- ZnCaNF (R-3m), element: Zn: r²SCAN, harmonic ratio of the lowest phonon gap's upper edge to its lower (1 if there is no gap) by r2SCAN 1, zero-point energy by r2SCAN 51.3 meV per atom, vibrational entropy at 298 K by r2SCAN 91.6 J/(mol K), harmonic heat capacity at 298 K by r2SCAN 84.8 J/(mol K), mean frequency of Zn's vibrations by r2SCAN 168 cm⁻¹, root-mean-square displacement of Zn along one axis at 298 K by r2SCAN 0.083 Å
- NiLiO2 (C2/m), double counting: following, kelvin: 600: PBEsol+DMFT at 600 K magnetic ions' share of the states at the poorer edge of the gap by DMFT, taken as 0 if there is no gap or a wide band sets it 0.0 %, electronic heat capacity coefficient by DMFT 30.8 mJ/(mol K²)
- CaCo6Ni6B6 (R-3m): a learned potential, quasi-harmonic to first order, at constant pressure, on a structure that the potential relaxed and DFT didn't heat capacity at constant pressure at 300 K by a learned potential 390 J/(mol K)
- Ni2La2I (P21/m): r²SCAN+rVV10, harmonic ratio of the lowest phonon gap's upper edge to its lower (1 if there is no gap) by r2SCAN 1, zero-point energy by r2SCAN 19.8 meV per atom, vibrational entropy at 298 K by r2SCAN 222.5 J/(mol K)
- BAl2As3 (P3m1): GGA-PBEsol lowest optical phonon at the zone centre (negative if imaginary) 61.38 cm⁻¹, mean linear thermal expansion coefficient at 300 K 4.488 10⁻⁶/K, thermal expansion coefficient across the c axis at 300 K 5.781 10⁻⁶/K, thermal expansion coefficient along the c axis at 300 K 1.902 10⁻⁶/K, mean Grüneisen parameter at 300 K 0.619, heat capacity at constant pressure at 300 K 127.08 J/(mol K)
- zinc-blende SiC, at p = 8 GPa: GGA-PBE mean linear thermal expansion coefficient at 300 K 2.010 10⁻⁶/K, mean Grüneisen parameter at 300 K 0.673, heat capacity at constant pressure at 300 K 26.64 J/(mol K), entropy at 298.15 K 16.594 J/(mol K); vs measured: SiC (3C, F-43m) at ambient pressure: heat capacity 26.6 J/(mol K) (polycrystal, 298 K, CVD, commercial PureSiC grade); SiC (cubic, beta, F-43m) at ambient pressure: standard entropy 16.61 J/(mol K) (298.15 K); SiC (phase not stated) at ambient pressure: Grüneisen parameter 0.76 (300 K); SiC (β, F-43m) at ambient pressure: linear thermal expansion coefficient 4 10⁻⁶/K (polycrystal, 293 to 1273 K, CVD, theoretically dense)
- TlBH4 (P42/nmc): a learned potential, harmonic, on a structure that the potential relaxed and DFT didn't ratio of the lowest phonon gap's upper edge to its lower (1 if there is no gap) by a learned potential 2.65, zero-point energy by a learned potential 180.0 meV per atom, vibrational entropy at 298 K by a learned potential 93.0 J/(mol K)
- BeIr2Ge2 (P-3m1), element: Ge: PBEsol, harmonic, at constant volume harmonic heat capacity at 298 K by PBEsol 115.0 J/(mol K)
- CaCN2 (R-3m): GGA-PBEsol entropy at 298.15 K 71.12 J/(mol K); vs measured: standard entropy 81.6 J/(mol K) (F5_1, 298 K)
- Cu2LiP2 (I4/mmm), element: Li: a learned potential, harmonic, at constant volume, on a structure that the potential relaxed and DFT didn't harmonic heat capacity at 298 K by a learned potential 112.5 J/(mol K)
- NbTiH4 (P4/mmm): PET-OMAD-S (machine-learned potential) mean linear thermal expansion coefficient at 300 K 8.367 10⁻⁶/K, mean Grüneisen parameter at 300 K 1.795, heat capacity at constant pressure at 300 K 57.900 J/(mol K), entropy at 298.15 K 64.68 J/(mol K)
- ZnIn2Se4 (I-4): GGA-PBEsol lowest optical phonon at the zone centre (negative if imaginary) 65.75 cm⁻¹, mean linear thermal expansion coefficient at 300 K 8.567 10⁻⁶/K, mean Grüneisen parameter at 300 K 0.585, heat capacity at constant pressure at 300 K 167.93 J/(mol K), entropy at 298.15 K 279.72 J/(mol K)
- MoVC2 (P-3m1): GGA-PBEsol entropy at 298.15 K 64.88 J/(mol K)
- OsGdCaH6 (F-43m), element: H: a learned potential, harmonic, at constant volume, on a structure that the potential relaxed and DFT didn't harmonic heat capacity at 298 K by a learned potential 108.9 J/(mol K)
- NaCl-type KBr: PET-OMAD-S (machine-learned potential) mean linear thermal expansion coefficient at 300 K 42.52 10⁻⁶/K, mean Grüneisen parameter at 300 K 1.641, heat capacity at constant pressure at 300 K 52.18 J/(mol K), entropy at 298.15 K 97.70 J/(mol K); vs measured: linear thermal expansion coefficient 43 10⁻⁶/K (293 to 333 K), Grüneisen parameter 1.5 (NaCl structure, from thermal data), heat capacity 52.3 J/(mol K) (298 K), standard entropy 96.41 J/(mol K) (B1, 298 K)
- NaCl-type NaI: GGA-PBEsol mean linear thermal expansion coefficient at 300 K 42.43 10⁻⁶/K, mean Grüneisen parameter at 300 K 1.758, heat capacity at constant pressure at 300 K 52.24 J/(mol K), entropy at 298.15 K 97.78 J/(mol K); vs measured: linear thermal expansion coefficient 48 10⁻⁶/K (NaCl type), Grüneisen parameter 1.59 (298.15 K, thermodynamic), heat capacity 52.1 J/(mol K) (298 K), standard entropy 98.53 J/(mol K) (298 K)